Simulation summary

- Na$_2$Te in Fm$\bar{3}$m: HSE06@PBE calculated smallest valence-to-conduction band gap at the same k-point 2.839 eV
- InGaN$_2$ in P$\bar{4}$m2: GW (G0W0 from PBE) calculated smallest valence-to-conduction band gap at the same k-point 0.916 eV [experiment: In0.5Ga0.5N (alloy, wurtzite, P63mc): band gap = 1.75 eV (film, 295 K, optical absorption)]
- FeSi-type OsSi: DFT (PBE) calculated smallest valence-to-conduction band gap at the same k-point 0.551 eV [experiment: band gap = 0.34 eV (cubic)]
- cubic AlAs, -3.6% strain along [110], no Poisson relaxation: GW (G0W0 from PBEsol) calculated smallest valence-to-conduction band gap at the same k-point 2.920 eV [experiment: unstrained AlAs (F-43m): smallest direct gap = 3.13 eV (Gamma-Gamma)]
- CdHgS2 in P-4m2: DFT (PBE) calculated smallest valence-to-conduction band gap at the same k-point 0.318 eV
- (11$\bar{2}$0) Pb$_2$SSe surface in R$\bar{3}$m, film thickness 4.3 Å: DFT-LDA calculated smallest valence-to-conduction band gap at the same k-point 1.786 eV [experiment: bulk PbS0.5Se0.5 (alloy, Fm-3m): band gap = 0.33 eV (300 K)]
- Ti2S3Se, sheet: DFT (PBE) calculated smallest valence-to-conduction band gap at the same k-point 0.562 eV
- hexagonal La2O3 in P-3m1, -2.4% biaxial strain in the (0001) plane: DFT (PBEsol) calculated smallest valence-to-conduction band gap at the same k-point 3.838 eV [experiment: La2O3 (C-form, Ia-3): optical gap = 5.6 eV (film, onset of strong absorption, UV absorption edge)]